Computed values

With r²SCAN, we obtain for CoCrN2 [R3m, no. 160] a Weiss constant θ of -421 K. With HSE06, we obtain for Ba2MgSbO6 [Fm-3m, no. 225] a calculated E_g (one spin channel) of 5.23 eV. With r²SCAN, we obtain for Sc2Pt7Al12 [P-6, no. 174] a L* (CIELAB colour) of 81, a CIE a* of 0.00, a b* value of 3 and a chroma C* of 3. With r²SCAN, we obtain for Pt3In on top of Ga2AsP(110) an interfacial energy of 0.02 J/m^2. Measurements on N2 (Pa-3) find an optical gap of 8.5 eV (film, 6 K, VUV absorption). Calculations on alpha-elemental nitrogen [Pa-3, no. 205] (shear strain of +0.75% between the [001] and [110] directions) with DD-r²SCANH yield a calculated minimum direct band gap of 14.57 eV. Calculations on La3CoSb [Pm-3m, no. 221] with r²SCAN+rVV10 yield an interband imaginary permittivity ε″ at 3 eV of 16 and an interband imaginary permittivity ε″ at 5 eV of 8.6. With r²SCAN, we obtain for the (010) surface of ThAu [Cmcm] (ending in Th over Au) a work function φ of 2.8 eV. Calculations on SrCu(OH)4·H2O [P2/c, no. 13] with r²SCAN yield an elastic stiffness constant C46 of -1.1 GPa.